When Pt5Pd5V2 (C2/m) is calculated with r²SCAN, the logarithmic derivative of the magnetic moment with respect to volume is 3.81 and the bulk modulus is 215 GPa.

We ran r2SCAN+rVV10 on InScS3 (P21/m) (temperature: 300 K) and found that its phonon thermal conductivity is 1.9 W m-1 K-1, its lattice contribution to thermal conductivity in the isotopically pure limit is 1.9 W m-1 K-1, its lattice thermal conductivity of a polycrystal with 100 nm grains is 1.5 W m-1 K-1, its phonon thermal diffusivity Dph is 1.3 mm²/s, its volumetric heat capacity at constant volume is 1.53 MJ/(m³ K) and its heat-capacity-weighted mean anharmonic linewidth relative to frequency (%) is 4.3.

We ran r2SCAN+rVV10 on KPtPaSe3 (Cmcm) and found that its electron density-of-states effective mass is 16 m_e, its conduction band effective density of states Nc at 300 K is 1.6e+21 cm^-3, its splitting between the lowest and second-lowest conduction bands is 0.00 eV, its effective mass of holes is 1.4 m_e, its hole DOS mass mdh is 3.1 m_e and its effective density of states in the valence band at 300 K is 1.4e+20 cm^-3.

When Y3Mg3Rh2Zn (P-62m) is calculated with r²SCAN, the Fermi-level DOS projected onto Y 4d orbitals (per eV per Y atom) is 0.97, the Fermi-level DOS projected onto Rh 4d orbitals (per eV per Rh atom) is 0.29 and the Fermi-level DOS projected onto Zn 3d orbitals (per eV per Zn atom) is 0.009.

When Zn2PbCs2S4 (C2/m) ((001) plane strained biaxially by +0.8%) is calculated with GGA-PBEsol, the hole effective mass (harmonic mean over directions) is 1.142 m_e, the optical transition energy (median) is 5.015 eV, the strain energy per atom is 0.576 meV atom⁻¹ and the average in-plane stress (tensile positive) is 0.507 GPa.

When NiPt2Se6 (C2/m) is calculated with HSE06 with spin–orbit coupling, the undoped σ/τ along the least conducting axis at 300 K is 0.31 ×10¹⁸ per Ω m s, the undoped σ/τ along the least conducting axis at 600 K is 2.7 ×10¹⁸ per Ω m s and the undoped σ/τ along the least conducting axis at 900 K is 6.4 ×10¹⁸ per Ω m s.

We ran GGA-PBEsol on Be3CdTe4 (I-42m) and found that its atomic volume is 25 Å³ per atom.

We ran rVV10 on a sheet of MgTeMoO6 (P21212) (1 layer) and found that its energy of cleavage is 0.5 J m⁻².

When InLa5Te8 (I-4) is calculated with r2SCAN+rVV10, the B/G ratio is 1.93, the P-wave velocity VP is 3.57 km s⁻¹, the transverse speed of sound is 1.98 km s⁻¹, the average sound speed v_avg is 2.20 km s⁻¹, the Debye temp. is 205 K and the minimum lattice thermal conductivity is 0.41 W m-1 K-1.

When Sr3TaP3O (Pnma) is calculated with r2SCAN+rVV10, the conduction-band effective mass is 0.85 m_e.

We ran r²SCAN on Nb4Ag2O11 (R3c) (remark: elastically unstable) and found that its elastic stiffness C11 is 203 GPa, its elastic stiffness C12 is 209 GPa, its elastic stiffness C13 is 95.4 GPa, its elastic stiffness C33 is 222 GPa, its elastic stiffness C44 is 13.4 GPa and its elastic stiffness C14 is 14.1 GPa.

We ran r²SCAN on YNa2KSi6O15 (Imma) and found that its number of electrons in occupied 2p states per O atom is 5.2 and its centre of gravity of the occupied O 2p states with respect to the top of the valence band is -2.41 eV.

We ran r2SCAN+rVV10 on BaHBr(001) [P4/nmm]/Ba2PCl(10-14) [R-3m] and found that its work per unit area to separate the interface into two free surfaces is 0.56 J m⁻², its shortest nearest-neighbour distance across the interface is 3.13 Å and its interface dipole barrier is 1.06 eV.

As measured, NbF5 (C2/m) at ambient pressure has a volume of 14.72 Å³/atom (diffraction). When NbF5 (P4/n) (pressurized to 4.5 GPa) is calculated with r2SCAN+D3(BJ), the atomic volume is 12 Å³ per atom.

When In2RhIr (Pmmm) is calculated with HSE, the DOS near EF (about ±0.2 eV) is 0.242 states/eV per atom and the Fermi velocity averaged over the Fermi surface is 8.058 10⁵ m/s.

We ran r2SCAN with HSE06 band edges on a Mn-for-Zr substitution (Mn_Zr) in Ti2ZrPb3O9 (Pmm2) (remark: further charges may be stable) and found that its donor level (0/+1) above Ev is 0.26 eV, its donor level (0/+1) below Ec is 3.13 eV, its acceptor level (−1/0) above Ev is 1.68 eV, its acceptor level (−1/0) below Ec is 1.71 eV, its double acceptor level (−2/−1) above Ev is 2.27 eV and its double acceptor level (−2/−1) below Ec is 1.12 eV.

We ran r²SCAN on In3Pd2Ca2 (C2/m) and found that its DOS at the Fermi level is 0.38 per eV per atom.

When MgSi (P-1) is calculated with r²SCAN, the L* is 77, the CIELAB red-green coordinate a* is -2, the color parameter b* is -3 and the CIELAB chroma is 3.

When Mg4SiGeO8 (F-43m) is calculated with MACE-MPA-0+D3(BJ) (machine-learned potential), the transverse sound velocity vt of the polycrystalline aggregate is 5.205 km s⁻¹ and the Debye temperature from elastic constants is 799.5 K.

In the lab, YCl3 (C2/m) shows a formation enthalpy of -232.69 kcal/mol (298 K, solution calorimetry). When YCl3 (C2/m) (on the r2SCAN+rVV10 structure) is calculated with RPA, the formation energy from the elements is -2.6 eV atom⁻¹.

When GaZnMn (Cmcm) is calculated with r²SCAN, the average net Bader charge per Mn atom is 0.32 e, the average net Bader charge per Zn atom is -0.07 e and the average net Bader charge per Ga atom is -0.24 e.

We ran HSE on GaPbCl3 (C2/m) and found that its theoretical energy band gap is 3.7 eV.

We ran r²SCAN on Ga3Co5Mn2 (R-3m) and found that its number of electrons in occupied 4p states per Ga atom is 2.6 and its mean energy of the filled gallium 4p states measured from the Fermi level is -3.95 eV.

We ran r2SCAN+rVV10 on LaBaO (P4/nmm) and found that its atomisation energy per atom is 5.14 eV atom⁻¹ and its density is 4.21 g/cc.